At the rev-vdW-DF2 level, Sr<sub>2</sub>YH<sub>7</sub> (space group P3m1) shows an enthalpy of formation of -0.59 eV per atom.
According to DFT (PBE), hcp Li (space group P6<sub>3</sub>/mmc) has an average volume per atom of 19.8 Å³/atom. Experiment gives it a volume of 21.34 Å³/atom (78 K, diffraction).
At the r2SCAN meta-GGA level, Gd5Ni2 (space group C2/c) shows a theoretical density of 8.17 g/cm3, an E<sub>hull</sub> (compound itself excluded from the hull) of 1 meV per atom, a cohesive energy (E<sub>coh</sub>) of 4.38 eV per atom and a density of states at the Fermi level of 0.91 per eV per atom.
At the r2SCAN meta-GGA level, ScPtGa (space group P-62m) shows a theoretical density of 9.93 g/cm3, an E<sub>hull</sub> (compound itself excluded from the hull) of -63 meV per atom, a cohesive energy (E<sub>coh</sub>) of 5.33 eV per atom and a density of states at the Fermi level of 0.69 per eV per atom.
According to r2SCAN meta-GGA, Mg<sub>2</sub>FeCoSi<sub>2</sub> (space group Pmc2<sub>1</sub>) has a theoretical density of 4.27 g/cm3, an E<sub>hull</sub> (compound itself excluded from the hull) of 82 meV per atom, a cohesive energy (E<sub>coh</sub>) of 3.90 eV per atom and a density of states at the Fermi level of 0.37 per eV per atom.
According to r2SCAN+rVV10, FeSbO<sub>3</sub> (space group Pcca) has a theoretical density of 5.53 g/cm3, an E<sub>hull</sub> (compound itself excluded from the hull) of 48 meV per atom and a cohesive energy (E<sub>coh</sub>) of 4.80 eV per atom.
According to r2SCAN meta-GGA, Li<sub>6</sub>Mn<sub>2</sub>O<sub>5</sub> (space group P-1) has a max. atomic moment of 3.77 μ_B, a saturation magnetization of 0.00 T and an energetic preference for ferromagnetism over the lowest-lying alternative ordering of -195 meV per magnetic atom.
At the r2SCAN+D4 level, Sb<sub>2</sub>Te<sub>3</sub> (space group P4/m) shows a theoretical density of 6.58 g/cm3, an E<sub>hull</sub> (compound itself excluded from the hull) of 278 meV per atom and a density of states at the Fermi level of 0.58 per eV per atom. Measurements on Sb2Te3 (rhombohedral, R-3m) find a density of 6.5 g/cm³.
At the r2SCAN meta-GGA level, H<sub>2</sub>SiO<sub>2</sub> (space group P6<sub>1</sub>22) shows a net magnetic moment μ of 0.00 μ_B/atom.
According to r2SCAN meta-GGA, SrHf2O4F2 (space group C2/c) has a net magnetic moment μ of 0.00 μ_B/atom.
At the PBEsol, for the best-conducting or the mean polarisation level, SrZn<sub>2</sub> (space group Imma) (wavelength: 555, thickness: 10) shows a lowest plasmon energy (best-conducting or mean polarization) of 10.46 eV.
At the PET-MAD, in a cluster expansion on structures that the potential relaxed and DFT didn't level, Pd5AgP (space group P4/mmm) (pair: Ag Pd) (remark: or higher) shows a complete disordering temperature (MLIP-based cluster expansion) of 4000 K.
At the r2SCAN meta-GGA level, LiV<sub>4</sub>C<sub>4</sub> (space group I4/m) shows an average volume per atom of 10.2 Å³/atom.
At the PET-OMAD-S (machine-learned potential) level, half-Heusler ScPdSb (space group F-43m) (at 3 GPa) shows a direction-averaged lattice contribution to the thermal conductivity at 300 K of 14.75 W m-1 K-1 and an isotopically pure lattice thermal conductivity κ<sub>pure</sub> at 300 K, averaged over x, y and z of 15.06 W m-1 K-1.
At the AMSET (r2SCAN's bands fitted to HSE06's, with spin-orbit coupling) level, Ba<sub>2</sub>AsI (space group R-3m) shows an electron mobility at 300 K (AMSET) of 24 cm²/(V s), an AMSET power factor at 300 K and optimal electron doping of 22.0 μW/(cm K²), a S (AMSET, n<sub>e</sub> = 10¹⁹ cm⁻³, T = 300 K) of -303 μV/K, an electrical conductivity at an electron concentration of 10¹⁹ cm⁻³ and 300 K (AMSET) of 98 S/cm, a maximum figure of merit zT under electron doping at 300 K using an assumed lattice thermal conductivity of 0.43 and a second-best-axis μ<sub>n</sub> at 300 K computed with AMSET of 24 cm²/(V s).
According to r2SCAN+rVV10, Li<sub>2</sub>BeF<sub>4</sub> (space group Pnma) has a lowest optical phonon frequency ω<sub>opt</sub>(Γ) of 32 1/cm and a highest Γ-point phonon frequency including LO–TO splitting of 931 1/cm.
According to r2SCAN meta-GGA, chalcopyrite BeCN<sub>2</sub> has a theoretical density of 3.34 g/cm3, an E<sub>hull</sub> (compound itself excluded from the hull) of 69 meV per atom and a cohesive energy (E<sub>coh</sub>) of 5.71 eV per atom.
At the r2SCAN linear response level, BaMnZnAs<sub>2</sub> (space group I-4m2) shows a linear-response magnon bandwidth W of 72 meV, a θ<sub>CW</sub> (linear response) of -580 K and a spin-wave velocity (linear response) of 32.0 km s⁻¹.
At the DFT (PBE) level, NiCuAl (space group P3m1) shows an average volume per atom of 12.6 Å³/atom.
At the DD-r2SCANH level, α-Al<sub>2</sub>O<sub>3</sub> shows a calculated VBM–CBM gap of 10.18 eV. In experiments on it, the band gap is 8.7 eV (hR10, ceramic, >99% purity).
At the DFT (PBE) level, ScInYN<sub>3</sub> (space group P3m1) shows a calculated VBM–CBM gap of 1.19 eV.
At the LDA (VWN) level, rutile SnO<sub>2</sub> (initial symmetry Pnnm) (remark: doubtful: it includes the strain energy of another functional's geometry) shows an energy relative to the rutile phase of 0.02 meV per atom.
According to DFT (PBEsol), YGa<sub>2</sub> (space group P6/mmm) has an enthalpy of formation of -0.72 eV per atom. When YGa2 (P6/mmm) is measured, the formation enthalpy is -204.3 kJ/mol, or -0.7058 eV/atom (powder, high-temperature direct synthesis calorimetry).
According to HSEsol, RbSnCl3 (space group R3c) has a calculated min. direct gap of 3.59 eV, a theoretical density of 3.12 g/cm3 and an E<sub>hull</sub> (compound itself excluded from the hull) of 13 meV per atom.